First-principles data

r2SCAN+D4 predicts that (H<sub>3</sub>O)Cl<sub>3</sub> (R3m) has a formation energy of -0.69 eV per atom.
r²SCAN predicts that HfZrCSi (P4/mmm) has a lowest optical phonon at the zone centre (negative if imaginary) of 24.26 cm⁻¹.
HSE06 gives body-centered tetragonal zinc oxide a calculated least direct gap of 2.56 eV. As measured, ZnO (wurtzite, P63mc) has a band gap of 3.37 eV.
GGA-PBEsol predicts that L12 scandium trialuminide (Pm-3m) has a density of states within about 0.2 eV of the Fermi level of 0.316 states/eV per atom, a shear modulus (Hill average) of 73.42 GPa, a Young's modulus (Hill average) of 173.9 GPa, an elastic constant C11 of 185.2 GPa, an elastic constant C12 of 45.15 GPa and an elastic constant C44 of 75.76 GPa. As measured, ScAl3 (Pm-3m) has a shear modulus of 68 GPa (L1_2, 298 K) and a Young's modulus of 164.2 GPa (polycrystal, ultrasonic pulse echo).
r²SCAN gives Hf<sub>3</sub>TeS<sub>5</sub> (P3m1) a volume of 24.9 Å³ per atom.
vdW-DF-cx gives Ge2TeI2 (P-3m1) a net magnetic moment of 0.00 μB per atom.
GGA-PBEsol predicts that cubic cadmium selenide (F-43m) (P = 4 GPa) has a Poisson's ratio (Hill average) of 0.416, a longitudinal speed of sound in a polycrystal of 3.794 km/s, a transverse speed of sound in a polycrystal of 1.440 km/s and an elastic Debye temperature of 163.4 K. When CdSe (P63mc) at ambient pressure is measured, the Poisson's ratio is 0.37, the longitudinal speed of sound is 3.57 km/s (single crystal, low temperature, resonant Brillouin scattering) and the Debye temperature is 181 K. When CdSe (hexagonal, class 6mm, P63mc) at ambient pressure is measured, the transverse speed of sound is 1540 m/s, or 1.54 km/s (piezoelectrically stiffened shear mode v4D).
G0W0@r2SCAN predicts that Zn2GeSiAs4 (C2) (start: r²SCAN) has a least direct gap by G0W0 from r2SCAN of 1.67 eV and an excess of the least direct gap over the band gap by G0W0 from r2SCAN of 0.00 eV.
GGA-PBEsol gives CaYO<sub>2</sub>(NO<sub>2</sub>) (Cmm2) a mean linear thermal expansion at 300 K in the full quasi-harmonic approximation by PBEsol of 16.9 10⁻⁶/K and a share of the other modes' expansion at 300 K that stiffening modes cancel, by PBEsol of 0.0 %.
r2SCAN+rVV10 with independent particles and HSE06's gap predicts that Sr<sub>2</sub>CuSbI<sub>2</sub> (R3m) has an electronic permittivity by independent particles of 6.29, a spread of the onset of absorption between polarisations of 0.92 eV, a limiting solar efficiency of a film 500 nm thick of 11.0 % and an absorption coefficient at 589 nm of 5.46 per μm.
r²SCAN gives YbCuGe (P6<sub>3</sub>/mmc) a resistivity at 300 K of 31.4 μΩ cm.
r2SCAN with the coupling to phonons predicts that SmIr3B2 (P6/mmm) has a Sommerfeld coefficient γ in r2SCAN of 7.72 mJ/(mol K²).
GGA-PBE gives Fe<sub>3</sub>Cr<sub>2</sub>O<sub>7</sub>F<sub>7</sub> (Cm) a volume of 21.5 Å³ per atom.
GW (G0W0@PBE) gives zinc-blende indium phosphide (F-43m) (P = 1 GPa) a calculated band gap of 1.29 eV. As measured, InP (cubic (-43m), F-43m) at ambient pressure has a band gap of 1.35 eV.
GGA-PBE gives L12 Pt<sub>3</sub>Zn (Pm-3m) a volume of 15.2 Å³ per atom. Experimentally, Pt3Zn (Pm-3m) has a volume of 14.75 Å³/atom (diffraction).
LDA predicts that In2Al2PAs3 (R3m) has a hole mass (harmonic mean over directions) of 0.152 m_e.
r2SCAN's bands with HSE06's correction to the gap (with spin-orbit coupling) predicts that LaHI<sub>2</sub> (P6<sub>3</sub>/mmc) (temperature: 300, carriers: holes, doping: 19) has a calculated band gap with spin-orbit coupling of 3.89 eV.
r2SCAN+U+rVV10 gives MoOCl3 (P-421m) a formation energy of -1.27 eV per atom. In experiments on MoOCl3 (phase not stated), the formation enthalpy is -1.2916 eV/atom.
r2SCAN+rVV10 predicts that CsSnCl<sub>5</sub> (P-1) has a net magnetic moment of 0.00 μB per atom.
B3LYP gives AlBAs<sub>2</sub> (R3m) (P = 5 GPa) a calculated band gap of 1.50 eV.
GGA-PBEsol predicts that ZnHgSSe (R3m) (-0.5% isotropic strain within the (0001) plane) has an energy relative to the unstrained cell of 0.526 meV/atom and a mean in-plane stress, positive in tension of -0.531 GPa.
Our DFT code (r2SCAN) predicts that GaAs, doped with 10^19.3 cm⁻³ Be, grown at 750 °C with anion share 0.6 has a log10 of the holes per cm³ of 19.30, a log10 of the compensating charge per cm³ of 13.2, a log10 of the solubility per cm³ of 20.64 and a supersaturation of -0.656 eV.
GGA-PBE predicts that MoB<sub>2</sub> (molybdenum diboride) (P6<sub>3</sub>/mmc) has a volume of 9.6 Å³ per atom. Experimentally, MoB2 (P6/mmm) has a volume of 8.14 Å³/atom (diffraction).
VASP (PBE+U) predicts that the C impurity in Al<sub>8</sub>Ga<sub>28</sub>N<sub>36</sub> has a level above the valence edge of 1.021 eV, a luminescence energy of 2.31 eV and a radiative electron capture coefficient of 0.413 10⁻¹³ cm³/s.